DFT results

Formula & Space group & Case & Method & Remark & Result & lab value \\
\hline
AgPt(SO4)2 & C2/m & - & r2SCAN & - & largest spin moment within a sphere 0.54 μB & - \\
rhombohedral CoGeO$_{3}$ & R$\bar{3}$ & - & r²SCAN+U & - & Neel temperature 31 K; mean field temperature 44 K; Curie Weiss temperature 5.7 K; magnon bandwidth 12 meV; fastest magnon speed 2.1 km/s; slowest magnon speed 1.3 km/s & CoGeO3 (monoclinic, C2/c): Curie-Weiss temperature = -14 K; CoGeO3 (orthopyroxene, Pbca): Néel temperature = 34 K (powder, magnetoelectric susceptibility) \\
minyulite (KAl$_{2}$(PO$_{4}$)$_{2}$F·4H$_{2}$O) & - & - & r²SCAN+rVV10 & - & mean electron effective mass 0.57 electron masses & - \\
monoclinic LaGeTe$_{3}$ & P2$_{1}$/c & - & r²SCAN+rVV10 & - & volume 33 Å³ per atom & - \\
rhodium(110)/indium monoselenide monolayer junction & - & - & r²SCAN+rVV10 & the sheet didn't stay whole & unrelaxed work of separation 2.026 J/m²; spacing 2.01 Å; work function of the contact 4.561 eV & - \\
film of P$\bar{6}$2m tantalum nitride (11$\bar{2}$0) on Pm$\bar{3}$m strontium titanate (100) & - & - & r²SCAN+rVV10 with HSE06 band edges & this method failed a lab check: a barrier's change between two metals on one substrate & electron barrier 0.31 eV; hole barrier 3.03 eV & - \\
CaLaSe2 & P4/mmm & +0.75% biaxial strain in the (001) plane & r2SCAN & - & density of states within about 0.2 eV of the Fermi level 0.357 states/eV per atom; mean Fermi velocity 6.851 10⁵ m/s; energy relative to the unstrained cell 1.580 meV/atom; mean in-plane stress, positive in tension 1.187 GPa & - \\
hexagonal Zr$_{3}$NiAu$_{2}$Zn$_{3}$ & P$\bar{6}$2m & - & r2SCAN & - & interband ε2 (0.5 eV) 52; interband ε2 (0.75 eV) 43; interband ε2 (1 eV) 29; interband ε2 (1.25 eV) 31; interband ε2 (1.5 eV) 31; interband ε2 (2 eV) 24 & - \\
orthorhombic Mg$_{2}$Hg & Pnma & - & r2SCAN & - & formation energy -0.2 eV per atom & Mg2Hg (phase not stated): formation enthalpy = -79.9 kJ/mol (298 K, Knudsen effusion mass spectrometry) \\
monoclinic Hg$_{2}$W$_{2}$O$_{7}$ & P2/c & - & r2SCAN & - & energy to give off O2 2.41 eV per molecule; mass that the first step gives off as O2 1.8 % & - \\
monoclinic NiRhPd$_{4}$ & C2/m & - & r2SCAN & - & nearest neighbours (Ni–Pd) 2.64 Å; nearest neighbours (Rh–Pd) 2.68 Å & - \\
rhombohedral La$_{2}$HfFe$_{9}$ & R$\bar{3}$m & - & r2SCAN & - & quadrupole coupling size (Hf) 1683 MHz; highest NQR line (Hf) 361 MHz & - \\
monoclinic Sr$_{3}$IrIn$_{3}$ & C2/m & - & r2SCAN & - & states at Fermi level with spin-orbit coupling 0.61 per eV per atom & - \\
MgCdTeSe & R3m & N on Te's site & HSE06 & - & transition level above valence band (0/-1) 0.11 eV; transition level below conduction band (0/-1) 1.72 eV & - \\
Sc4TiO8 & C2/m & +1.5% biaxial strain in the (010) plane, other dimensions held & r2SCAN & - & lowest optical phonon at the zone centre (negative if imaginary) -210.7 cm⁻¹; mean electronic relative permittivity 4.429; long-wavelength refractive index (mean over directions) 2.104 & - \\
tetragonal LaAuIn$_{2}$ & I4/mmm & - & r2SCAN & - & mean Bader basin volume (La) 22.2 Å³; mean Bader basin volume (Au) 25.6 Å³; mean Bader basin volume (In) 27.3 Å³ & - \\
orthorhombic BaAl$_{4}$S$_{7}$ & Pmn2$_{1}$ & Al$_{i}$ center, in the growth that favours it most & r²SCAN with HSE06 band edges & further charges may be stable & formation energy with Fermi level at valence band top (charge +3) -3.82 eV; formation energy with Fermi level at valence band top (charge +2) -2.64 eV; formation energy with Fermi level at valence band top (charge +1) -0.45 eV & - \\
rhombohedral CaLa$_{2}$Mg$_{9}$ & R$\bar{3}$m & - & r2SCAN & - & width of hyperbolic range 0.00 eV; mean interband ε2 from 800 to 2500 nm 46 & - \\
tetragonal Fr$_{2}$AgCuF$_{6}$ & I4/mmm & - & r2SCAN & - & electron mass (in the ab plane) 11 m_e; electron mass (along c) 0.65 m_e & - \\
P6$_{3}$/mmc hafnium(0001) on a P4/nmm thorium oxytelluride (001) substrate & - & - & r²SCAN+rVV10 & - & shortest distance across 2.78 Å; interface dipole 0.02 eV & - \\
monoclinic Ag$_{2}$HgGeTe$_{2}$S$_{2}$ & C2 & Li$_{Hg}$ center & r²SCAN+rVV10 with HSE06 band edges & - & transition level above valence band (0/-1) 0.04 eV; transition level below conduction band (0/-1) 0.82 eV & - \\
trigonal MnGaIO$_{6}$ & P$\bar{3}$1c & - & r2SCAN & - & sizes of spin moments (with spin-orbit coupling, Mn) 4.28 μB & - \\
monoclinic Fr$_{3}$YF$_{7}$ & Cm & - & r2SCAN & - & net spin moment (with spin-orbit coupling) 0.99 μB per formula unit & - \\
orthorhombic KSrPO$_{4}$ & Pnma & - & r2SCAN & - & shear modulus 33.4 GPa; Young's modulus 86.3 GPa; Poisson ratio 0.29; density 3.75 g/cm³; hydrostatic bulk modulus 69.6 GPa; universal anisotropy index 0.80 & bulk modulus = 60 GPa (orthorhombic, high-pressure powder XRD) \\